DFT (r2SCAN) gives RbHo(SeO<sub>4</sub>)<sub>2</sub> (P-3, trigonal) (remark: 4f levels left out) an energy above hull (E<sub>hull</sub>) of 0.0 meV/atom and a theoretical density of 4.20 g/cm3.

r2SCAN+rVV10 predicts that LaYAsS (R3m, rhombohedral) has a La-5d N(E<sub>F</sub>) per eV per La atom of 0.55, a La-4f N(E<sub>F</sub>) per eV per La atom of 0.11, an Y-4d N(E<sub>F</sub>) per eV per Y atom of 0.46, an As-4s N(E<sub>F</sub>) per eV per As atom of 0.002, an As-4p N(E<sub>F</sub>) per eV per As atom of 0.080 and a S-3p N(E<sub>F</sub>) per eV per S atom of 0.056.

DFT (r2SCAN) gives CoAu<sub>2</sub>Sn<sub>4</sub> (C2/m, monoclinic) an enthalpy of formation of -0.06 eV atom⁻¹.

r2SCAN+U gives Ca<sub>2</sub>NiCoSi<sub>4</sub>O<sub>12</sub> (C2, monoclinic) (300 K) a frequency at which the normalised accumulated lattice thermal conductivity for 100 nm crystallites reaches 50% of 118 cm⁻¹ and a frequency at which the normalised accumulated lattice thermal conductivity for 100 nm crystallites reaches 90% of 317 cm⁻¹.

DD-RSH-CAM gives a Ba vacancy in Ba<sub>2</sub>TiSnO<sub>6</sub> (Fm-3m, cubic) a trap level E<sub>t</sub> − E<sub>v</sub> (2-/-) of 1.47 eV and a trap depth E<sub>c</sub> − E<sub>t</sub> (2-/-) of 4.11 eV.

DFT (r2SCAN) gives a neutral Te vacancy in BiCuOTe (P4/nmm, tetragonal) (Te-rich limit) a ΔM<sub>net</sub> of 0.0 Bohr magnetons.

PET-OMat-S (machine-learned potential) gives Hf<sub>3</sub>Zr<sub>3</sub>PtLi (R3, rhombohedral) an atomic volume of 20.5 A^3/atom.

DFT (r2SCAN) gives TiCrB<sub>2</sub> (Amm2, orthorhombic) a principal component of the electric field gradient at the titanium site of -0.48 ×10²¹ V/m², a Ti-site field-gradient asymmetry parameter of 0.35, an unsigned quadrupole coupling constant (QCC) of Ti of 2.88 MHz, a highest ν<sub>NQR</sub>(Ti) of 0.609 MHz, a principal component of the electric field gradient at the chromium site of 2.45 ×10²¹ V/m² and a Cr-site field-gradient asymmetry parameter of 0.77.

DFT (r2SCAN) gives Ba<sub>2</sub>CuIrO<sub>6</sub> (I4/m, tetragonal) (300 K) a κ<sub>L</sub> along a of 3.9 W/m-K, a lattice thermal conductivity along the b axis of 3.9 W/m-K and a c-axis lattice thermal conductivity of 2.4 W/m-K.

As measured, CaSe (Fm-3m) has a smallest direct gap of 4.9 eV (at an unstated temperature). TM gives CaSe (P6<sub>3</sub>/mmc, hexagonal) a theoretical E<sub>g</sub> (direct) of 1.779 eV.

MACE-MPA-0 (machine-learned potential) gives Nb<sub>6</sub>PdPt (Pm-3, cubic) an enthalpy of formation of -0.30 eV atom⁻¹.

DFT (r2SCAN) predicts that PtGe<sub>2</sub> (Pnnm, orthorhombic) has a superconducting energy gap of 0.079 meV, a London penetration depth λ<sub>L</sub> of 55 nm, a superconducting coherence length of 1100 nm, a phonon-enhanced Sommerfeld coefficient of 3.4 mJ/(K² mol of formula units), a spin-summed density of states at the Fermi energy of 0.33 per eV per atom and a ħω_p of 4.3 eV.

DFT (r2SCAN) predicts that ZrCo<sub>4</sub>Zn (F-43m, cubic) has a volume-normalized absorption cross section of a small nanosphere in water (400–700 nm) of 14 μm²/μm³ and a volume-normalized absorption cross section of a small nanosphere in water (700–1350 nm) of 4.5 μm²/μm³.

r2SCAN+rVV10 predicts that Sr<sub>4</sub>BiAsO (I4mm, tetragonal) has an occupation n_6s per Bi atom of 1.8, a DOS-weighted average of E − E<sub>VBM</sub> over occupied Bi 6s states of -9.65 eV, an occupation n_6p per Bi atom of 5.0, a DOS-weighted average of E − E<sub>VBM</sub> over occupied Bi 6p states of -1.09 eV, an occupation n_4s per As atom of 1.8 and a DOS-weighted average of E − E<sub>VBM</sub> over occupied As 4s states of -9.20 eV.

DFT-PBEsol predicts that PtIr<sub>3</sub>Ge<sub>2</sub>Si<sub>2</sub> (Amm2, orthorhombic) has a density of electronic states g(E) within roughly 0.2 eV on either side of the Fermi level of 0.480 states/eV per atom, a polycrystalline shear modulus in the Voigt-Reuss-Hill approximation of 71.50 GPa, an E<sub>VRH</sub> of 193.5 GPa, a VRH Poisson's ratio of 0.353, a longitudinal sound speed in the polycrystalline material of 4.721 km/s and a transverse sound velocity v<sub>t</sub> of the polycrystalline aggregate of 2.247 km/s.

DFT (r2SCAN) gives Si incorporated on the Al sublattice adjacent to Sr incorporated on the La sublattice in rhombohedral LaAlO<sub>3</sub> (R-3c, rhombohedral) a binding energy E<sub>b</sub> for (Si<sub>Al</sub>-Sr<sub>La</sub>)<sup>×</sup> from Si<sub>Al</sub><sup>•</sup> + Sr<sub>La</sub>′ (energy released on pairing) of 0.14 eV.